First-principles data

Q: What does HSE06 hybrid DFT give for MnScIrO6 (space group P-31c)?
A: The theoretical band gap E_g is 0.00 eV.

Task: estimate the HSE06+D3(BJ) result for 3R-MoSe2 (space group R3m) (-0.8% uniaxial strain along [0001]).
Answer: theoretical band gap E_g 1.34 eV
When MoSe2 (3-layer polytype, R3m) is measured, the optical gap is 1.51 eV (nanostructure, 2 layers, photoluminescence).

Task: estimate the optB88-vdW+SOC result for CoNi3S4 (space group P-43m).
Answer: theoretical band gap E_g 0.00 eV

Task: estimate the HSE06 hybrid DFT result for KHCO2 (space group Cmcm).
Answer: theoretical band gap E_g 6.13 eV

Task: estimate the HSE06 hybrid DFT result for Ag2Cs3F9Na (space group P-3m1).
Answer: theoretical band gap E_g 1.02 eV

Task: estimate the HSE06 hybrid DFT result for β-Na2S2 (space group P63/mmc).
Answer: theoretical band gap E_g 2.34 eV

Task: estimate the r2SCAN meta-GGA result for BrLaO2Sr (space group Cmcm).
Answer: theoretical band gap E_g 3.59 eV

Q: What does HSE06 hybrid DFT give for a random mixed crystal of Pb0.133Zn0.867S (space group F-43m)?
A: The theoretical band gap E_g is 2.57 eV.

Q: What does HSE06 hybrid DFT give for Cl6LaPu (space group P-6)?
A: The theoretical band gap E_g is 3.29 eV.

Q: What does AM05 give for BrK2ORb (space group P4/mmm)?
A: The theoretical band gap E_g is 0.78 eV.

Task: estimate the HSE06 hybrid DFT result for o-O5P2.
Answer: theoretical band gap E_g 7.67 eV
In the lab, O5P2 (amorphous) shows an optical gap of 8.6 eV (UV absorption edge).

Q: What does HSE06 hybrid DFT give for HfK4S4 (space group P-1)?
A: The theoretical band gap E_g is 4.12 eV.

Task: estimate the HSE06 hybrid DFT result for CuPt2Zn5 (space group I4/mmm).
Answer: theoretical band gap E_g 0.00 eV

Task: estimate the DFT (PBEsol) result for CdCl6CsSc (space group P312).
Answer: theoretical band gap E_g 3.63 eV

Q: What does DFT (PBEsol) give for BaGe7P10 (space group P1)?
A: The theoretical band gap E_g is 0.42 eV.

Q: What does r2SCAN+D3(BJ) give for HfGeSeTe3 (space group Cmc21) (at 4 GPa)?
A: The theoretical band gap E_g is 0.26 eV.

Q: What does HSE06 hybrid DFT give for CaISbYb (space group R3m)?
A: The theoretical band gap E_g is 1.30 eV.

Q: What does r2SCAN meta-GGA give for TiP (space group P63/mmc)?
A: The theoretical band gap E_g is 0.00 eV.

Q: What does HSE06+D3(BJ) give for orpiment (As2S3)?
A: The theoretical band gap E_g is 2.80 eV.
Experimentally, As2S3 (P21/c) has a band gap of 2.5 eV (monoclinic).

Task: estimate the HSE06 hybrid DFT result for CsF6Rb2Y (space group C2/m).
Answer: theoretical band gap E_g 7.99 eV

Q: What does RPBE give for Ni3O8V2 (space group Cmce)?
A: The theoretical band gap E_g is 1.10 eV.
In the lab, it shows a band gap of 2.29 eV (Kagome staircase, single crystal, 300 K, optical absorption).

Q: What does r2SCAN meta-GGA give for Ca2Pt4Zn3 (space group Cmce)?
A: The theoretical band gap E_g is 0.00 eV.

Q: What does HSE06 hybrid DFT give for In2SnS4 (space group Cmcm)?
A: The theoretical band gap E_g is 0.66 eV.

Task: estimate the r2SCAN meta-GGA result for Ni12P5 (space group I4/m).
Answer: theoretical band gap E_g 0.00 eV
Experimentally, it has a band gap of 0 eV (metallic, no gap).